Computed values

crystal & symmetry & case & functional & result & expt. \\
\hline
rock-salt lithium bromide (LiBr) & - & - & LDA & average linear CTE at 300 K 38.67 ppm/K; Grüneisen parameter at 300 K 1.875; C$_{P}$(T = 300 K) 49.84 J/(mol K); absolute entropy at 298.15 K 69.34 J/(mol K) & linear thermal expansion coefficient 48.9 10⁻⁶/K (295 K, compiled room-temperature measurements), Grüneisen parameter 1.82 (rock salt, 295 K), heat capacity 48.94 J/(mol K) (298.15 K), standard entropy 74.3 J/(mol K) (298 K) \\
monoclinic VNiS$_{2}$ & P2/c, no. 13 & double counting: fixed, kelvin: 600 & PBEsol+DMFT at 600 K with a fixed double counting & DMFT magnetic-ion character of the band-edge states (lesser of the two edge values, 0 if there is no gap or a broad band defines it) 0.0 %; electronic heat capacity coefficient by DMFT 34.8 mJ/(mol K²) & - \\
cubic rubidium telluride (Rb2Te) & - & - & PET-OMAD-S (machine-learned potential) & average linear CTE at 300 K 35.59 ppm/K; Grüneisen parameter at 300 K 1.573; C$_{P}$(T = 300 K) 77.91 J/(mol K); absolute entropy at 298.15 K 166.35 J/(mol K) & - \\
monoclinic CrCs$_{2}$O$_{3}$ & C2/c, no. 15 & - & a learned potential, harmonic, on a structure that the potential relaxed and DFT didn't & first phononic band gap edge ratio from a machine-learned interatomic potential (upper/lower, 1 when there is no gap) 1.16; E$_{ZP}$ (ML potential) 51.2 meV atom⁻¹; vibrational entropy at 298 K by a learned potential 178.8 J/(mol K) & - \\